Simulation summary

rhombohedral In₃Se₄ (space group #166) by r2SCAN+rVV10, from the optical spectrum → Drude plasma frequency 3.38 eV
orthorhombic Y₂Pd₃Al₅ (space group #72) by r2SCAN → per-atom electron population of the occupied Y(4d) states 2.1, band center ε_4d − EF of occupied Y states -2.24 eV, per-atom electron population of the occupied Pd(4d) states 9.3, band center ε_4d − EF of occupied Pd states -3.96 eV, per-atom electron population of the occupied Al(3p) states 2.2, band center ε_3p − EF of occupied Al states -3.03 eV
CsRbK2OCl2 (space group I4mm) by r2SCAN+rVV10 → EFG tensor eigenvalue Vzz for Cs -14.4 ×10²¹ V/m², cesium electric field gradient (EFG) asymmetry parameter 0.00, magnitude of e²qQ/h at the Cs site 1.19 MHz, highest-frequency Cs NQR line 0.255 MHz, EFG tensor eigenvalue Vzz for Rb -9.87 ×10²¹ V/m², rubidium electric field gradient (EFG) asymmetry parameter 0.00
K2Cu2GeS4 (space group P2/c), electrons by r2SCAN+SOC → thermopower at room temperature for a doping level of 1e+18 cm⁻³ -392 uV/K, thermopower at room temperature for a doping level of 1e+19 cm⁻³ -204 uV/K, thermopower at room temperature for a doping level of 1e+20 cm⁻³ -73 uV/K, thermopower at room temperature for a doping level of 1e+21 cm⁻³ -59 uV/K
tetragonal Sc₂VPt₉ (space group #123) by r2SCAN → per-atom electron population of the occupied Sc(3d) states 1.8, band center ε_3d − EF of occupied Sc states -3.22 eV, per-atom electron population of the occupied V(3d) states 3.7, band center ε_3d − EF of occupied V states -2.29 eV, per-atom electron population of the occupied Pt(5d) states 8.9, band center ε_5d − EF of occupied Pt states -3.57 eV
P31c Si₃N₄(101̄0) covered by R3̄m Ba₂PCl(101̄4) by r2SCAN+rVV10 → work of separation (WoS) 2.01 J m⁻², minimum atom–atom distance between film and substrate 2.11 Å, interface dipole potential step ΔV -1.39 eV
cubic Zr₃SnO₄F₆ (space group #225) by r2SCAN → me* 1.30 mₑ
orthorhombic Ba₂YInTe₅ (space group #36) by HSEsol → computed min. direct gap 1.38 eV [observed: band gap 1.36 eV (powder, diffuse reflectance)]
orthorhombic BaAgScSe₃ (space group #62) by r2SCAN+rVV10 shifted to the HSE06 gap → computed excess of the optical onset over the energy gap 0.28 eV, lowest photon energy with direct absorption coefficient α_dir ≥ 10 μm⁻¹ 2.87 eV, direct optical absorption coefficient α at λ = 589 nm 1.0 per μm, theoretical maximum power conversion efficiency of a 0.5 μm thick solar cell from direct absorption 18.0 %
InNb6Te8 (space group P-6) by r2SCAN → density of states at the Fermi level with spin-orbit coupling 0.36 per eV per atom
Cd3ZnSe2Te2 (space group Amm2) by MN15-L → me* 0.10 mₑ
indium phosphide by r2SCAN+rVV10 → E_f -0.35 eV per atom [observed: formation enthalpy -88.7 kJ/mol (298 K)]
hexagonal Ti₃Ir₂NiGa₃ (space group #189) by r2SCAN → mass density 10.10 g/cm3, mean NN distance 2.552 Å, lattice constant a 7.098 Å, unit-cell edge length c 3.000 Å, mean distance between the gallium site and the 2 closest atoms 2.430 Å
rhombohedral MgZn₂WO₆ (space group #146) by r2SCAN → refractive index for light polarized perpendicular to the c axis 2.160, refractive index for light polarized along the c axis 2.137
beta-gallium oxide, indium–carbon defect pair (In(Ga)–C(O)) by HSE06 (remark: C_O–In_Ga(+4) may not be converged; C_O(+5) may not be converged) → pairing energy for Fermi level at the host's own trapped hole's level (> 0 is attractive) -0.75 eV
TaP2O7 (space group Pa-3) by r2SCAN → absolute value of the spin moment μS at the Ta site (SOC included) 0.38 Bohr magnetons, spin contribution to the total magnetic moment with SOC 0.96 μB per formula unit